## C16H6O8Zn2(0 0 1) surface (C2/c, monoclinic), outermost layer 2 H, subsurface Zn, from the bulk band edges
r2SCAN+rVV10 results
surface electron affinity: 3.62 eV

## Ta5Mn6Al (Immm)
r²SCAN results
states at the Fermi level per eV per atom of its element (Ta 5d): 0.14
states at the Fermi level per eV per atom of its element (Mn 3d): 0.93
states at the Fermi level per eV per atom of its element (Al 3p): 0.18

## scandium gallium aluminum nitride Sc2GaAl2N5 (R3m, rhombohedral)
GW (G₀W₀@r2SCAN) results
calculated smallest direct gap: 2.895 eV

## SrCaCdO2Cl2 (Cm, monoclinic)
r²SCAN results
nearest neighbours (Cd–O): 2.03 Å
nearest neighbours (Ca–O): 2.27 Å
nearest neighbours (Sr–O): 2.40 Å
nearest neighbours (Cd–Cl): 2.93 Å
nearest neighbours (Ca–Cl): 2.96 Å

## copper platinum chloride CuPtCl5 (C2/c, monoclinic)
r2SCAN+rVV10 results
states at Fermi level with spin-orbit coupling: 0.56 per eV per atom
cohesive energy with spin-orbit coupling: 2.95 eV/atom

## molybdenum manganese boride Mo2MnB2 (P4/mbm, tetragonal), double counting: fixed, kelvin: 600
r2SCAN+DMFT at 600 K with a fixed double counting results
magnetic ions' share of the states at the poorer edge of the gap by DMFT, taken as 0 if there is no gap or a wide band sets it: 0.00 %

## aluminum oxide Al2O3 (Pm, monoclinic)
HSE results
calculated least direct gap: 6.33 eV
calculated band gap with spin-orbit coupling: 6.27 eV
expt.: Al2O3 (R-3c): band gap = 9.0 eV; Al2O3 (phase not stated): band gap = 8.8 eV (direct)

## europium magnesium niobium oxide Eu2MgNbO6 (P21/c, monoclinic)
r²SCAN results
energy of formation: -3.23 eV per atom